Simulation summary

formula	space group	system	method	computed band gap [eV]	measured
Hf3TaPd2	P4mm	-	GGA-PBEsol	0.00	-
C3H6MoN2O6	P2_1/m	pressure: 1.5 GPa	rVV10	2.49	-
ordered In0.8Al0.2P	I-4	-	HSE06	1.87	In0.8Al0.2P (P63mc): band gap 1.8 eV (nanostructure, 300 K, broad cathodoluminescence peak assigned to the shell)
ordered Cd0.75Mg0.25S0.5Se0.5	Cmmm	+1% strain along the [010] axis, no transverse cell relaxation	LDA	0.00	-
RbCoRhCl6	C2	-	r²SCAN+U+rVV10	2.19	-
LaTaCuSi	Pmmm	-	r²SCAN	0.00	-
La(SeO4)Cl	C2/m	-	HSE06	4.96	-
HfZrNbN3	P3m1	-	HSE06	0.00	-
LaCoN3	C2/m	-	HSE06	1.36	-
Ta2RhAu	P4/mmm	-	r²SCAN	0.00	-
Tl2LiAgBr2Cl2	Pmm2	lattice fixed to that of Cs2LiAgBr2Cl2	HSE06	3.08	-
ordered CuIn0.5Ga0.5O2	P2/m	-	HSE06	1.97	-
TiSn2Se6	-	freestanding sheet, +2% in-plane biaxial strain	GGA-PBEsol	0.00	-
CsSnBi(11-20) slab	P6_3mc	9.2 Å thick layer	HSEsol	0.77	-
La2PdGa3	Fmmm	-	r²SCAN	0.00	-
Bi2W3O10(TeO3)2	C2/c	-	HSE06	4.21	-